Computed values

Sc2H (space group Pna21) | DFT (r2SCAN) | ρλ along the worst axis: 32.9 ×10⁻¹⁶ Ω m² | transport spin polarisation: -4 %
LuScS2Br2 (space group Pmm2) | r2SCAN+rVV10 | average Bader charge of Lu: 2.00 e | average Bader charge of Sc: 1.91 e | average Bader charge of S: -1.29 e | average Bader charge of Br: -0.67 e
La4As3 (space group I-43d) | r2SCAN+rVV10 | magnetic moment per atom: 0.0 μB/atom
ScTiRh2 (space group P4/mmm) | DFT (r2SCAN) | average Bader charge of Sc: 1.55 e | average Bader charge of Ti: 1.50 e | average Bader charge of Rh: -1.52 e
AuInGa3 (space group P2_1/m) | DFT (r2SCAN) | spectral width of the hyperbolic regime: 0.00 eV | average interband contribution to Im(ε) in the 800–2500 nm range: 85
Sc5MgZn3 (space group P6_3/mcm) | DFT (r2SCAN) | imaginary part of the interband dielectric function at 3 eV: 9.8 | imaginary part of the interband dielectric function at 5 eV: 6.0
Cr5Fe3 (space group Cmmm) | DFT (r2SCAN) | average Bader charge of Cr: 0.05 e | average Bader charge of Fe: -0.08 e
TiMnAu6 (space group C2/m) | DFT (r2SCAN) | B0: 152 GPa
Zr4BN2 (space group Cmcm) | DFT (r2SCAN) | 44 component of the elastic stiffness tensor in Voigt notation: 110 GPa | 55 component of the elastic stiffness tensor in Voigt notation: 114 GPa | 66 component of the elastic stiffness tensor in Voigt notation: 147 GPa
Fe2Co3Ni (space group Cmmm) | DFT (r2SCAN) | 44 component of the elastic stiffness tensor in Voigt notation: 157 GPa | 55 component of the elastic stiffness tensor in Voigt notation: 157 GPa | 66 component of the elastic stiffness tensor in Voigt notation: 49.6 GPa
Ba2NiIrO6 (space group Fm-3m), at T = 300 K | r2SCAN+U | ω at 50% κph accumulation (100 nm grains): 80 cm⁻¹ | ω at 90% κph accumulation (100 nm grains): 175 cm⁻¹
Ag2Ir2O7 (space group Fd-3m) | DFT (r2SCAN) | enthalpy of formation: -0.6 eV/atom
SmPdHg (space group P-62m) | DFT (r2SCAN) (remark: metallic, and in good metals electrons carry most of the heat) | B/G ratio: 3.46 | longitudinal sound velocity vL: 3.36 km s⁻¹ | speed of sound (transverse waves): 1.53 km s⁻¹ | average speed of sound: 1.73 km s⁻¹ | Debye characteristic temperature: 183 K | minimum lattice thermal conductivity κ_min: 0.45 W m-1 K-1
rutile VO2 (space group P42/mnm), at 10 GPa | DFT (r2SCAN) (remark: doubtful) | minimum optical phonon frequency ω_min at the Γ point (imaginary modes negative): -264.1 cm⁻¹
ZnMn2F6 (space group P4_2/mnm) | r2SCAN+U | average spin moment per Mn atom including induced moments: 5 μ_B
CaLa2Rh2 (space group P4/mbm) | DFT (r2SCAN) | colour parameter L*: 78 | a* (CIELAB colour): 1 | b* coordinate in CIELAB colour space: -3 | colour coordinate C* (CIELAB): 4
VOCl, sheet, +1.2% biaxial strain in its plane | DFT (r2SCAN) | ionization potential: 5.8 eV
Mo4CoSi (space group I422) | MACE-MPA-0 (machine-learned potential) | C44: 97.13 GPa | Hill-averaged Poisson ratio: 0.353 | longitudinal wave speed cL in a polycrystal: 6.536 km s⁻¹ | speed of sound (shear waves, polycrystal): 3.119 km s⁻¹ | elastic-constant Debye temperature TD: 432.2 K
Li6Nb2O7 (space group P-1), n-type carriers | HSE06 + spin-orbit coupling | maximum PF/τ at 300 K: 4.2 ×10¹⁰ W/(m K² s) | maximum PF/τ at 600 K: 12 ×10¹⁰ W/(m K² s) | maximum PF/τ at 900 K: 21 ×10¹⁰ W/(m K² s)
Tm2Co7B3 (space group P6/mmm) | DFT (r2SCAN) | ρ: 9.62 g cm⁻³
Rh4Zn3Sb (space group I4/mmm) | r2SCAN, from the Fermi surface | ⟨ωp⟩: 4.60 eV
Ba2Pt4AgZn3 (space group P-4m2) | DFT (r2SCAN) | imaginary part of the interband dielectric function at 0.5 eV: 31 | imaginary part of the interband dielectric function at 0.75 eV: 38 | imaginary part of the interband dielectric function at 1 eV: 40 | imaginary part of the interband dielectric function at 1.25 eV: 33 | imaginary part of the interband dielectric function at 1.5 eV: 21 | imaginary part of the interband dielectric function at 2 eV: 14
WS8Cl6 (space group P-1) | r2SCAN+rVV10 | electron effective mass for density of states calculations: 14 m_0 | NC (300 K): 1.4e+21 cm^-3 | energy separation between the two lowest conduction bands: 0.00 eV | valence-band hole effective mass: 6.9 m_0 | hole density-of-states effective mass: 4.6 m_0 | valence band effective density of states Nv at 300 K: 2.5e+20 cm^-3
LiMg2TcN4 (space group Pmn21) | hybrid DFT (HSE06) | computed bandgap: 3.2 eV
Hf2ZrS4Se2 (space group P3m1), neutral Hf interstitial, 36-atom cell, from the pure elements | HSE06+D3(BJ) (remark: doubtful: it includes the strain energy of another functional's geometry) | E_f: -1.6 eV
Hf3TaC4 (space group P4/mmm) | WC | enthalpy of formation: -0.9 eV/atom
tetragonal TlInSe2 | a learned potential, quasi-harmonic to first order, on a structure that the potential relaxed and DFT didn't | direction-averaged linear CTE at 300 K (MLIP): 25.6 ×10⁻⁶ K⁻¹ | Grüneisen parameter γ at 300 K (MLIP): 1.71 | thermal pressure coefficient at 300 K from a machine-learning potential: 2.54 MPa/K | αa(300 K) from a machine-learned interatomic potential: 30.0 ×10⁻⁶ K⁻¹ | linear thermal expansion coefficient along the b axis at 300 K from a machine-learned potential: 30.0 ×10⁻⁶ K⁻¹ | linear thermal expansion coefficient αc at 300 K calculated with a machine learning interatomic potential: 16.9 ×10⁻⁶ K⁻¹ [lab value: linear thermal expansion coefficient = 9.65 10⁻⁶/K (TlSe type, polycrystal, 290 K), linear thermal expansion coefficient = 9.65 10⁻⁶/K (TlSe type, polycrystal, 290 K, one third of volume expansion coefficient), linear thermal expansion coefficient = 4 10⁻⁶/K (single crystal, along c, 290 K, capacitance dilatometry)]
LiAlO2 (space group I-42d), type: NaFeO2 | the RPA on a second structure type (on r2SCAN's orbitals) | RPA relative energy of the α-NaFeO2-type phase: -40 meV per atom | abs(ΔE_RPA) relative to the alpha-NaFeO2-type phase: 40 meV per atom
BaIrF6 (space group R-3) | DFT (r2SCAN) | magnetisation μ0M: 0.10 T
C18H24O2 (space group P-1) | r2SCAN+rVV10 | B/G ratio: 2.04 | longitudinal sound velocity vL: 4.19 km s⁻¹ | speed of sound (transverse waves): 2.28 km s⁻¹ | average speed of sound: 2.54 km s⁻¹ | Debye characteristic temperature: 378 K | minimum lattice thermal conductivity κ_min: 1.2 W m-1 K-1
Na3AgO2 (space group Ibam), substitutional Ho on the Na site, under growth conditions most conducive to the defect, on the 4a site at (0, 0, 0.25) | r2SCAN with HSE06 band edges (remark: further charges may be stable) | E_f(q = +1, EF = E_VBM): 2.98 eV | E_f(q = 0, EF = E_VBM): 5.07 eV
antifluorite Rb2O (space group Fm-3m), electrons | r2SCAN + spin-orbit coupling | absolute Seebeck coefficient S(T = 300 K) at doping level N = 1e+18 cm⁻³: -365 μV K⁻¹ | absolute Seebeck coefficient S(T = 300 K) at doping level N = 1e+19 cm⁻³: -178 μV K⁻¹ | absolute Seebeck coefficient S(T = 300 K) at doping level N = 1e+20 cm⁻³: -52 μV K⁻¹